Computed values

- titanite-type CaAlTaO5: HSE06 mean atomic volume 12.7 Å³ per atom; vs expt.: CaAlTaO5 (P21/c): volume = 12.47 Å³/atom (170 K, diffraction)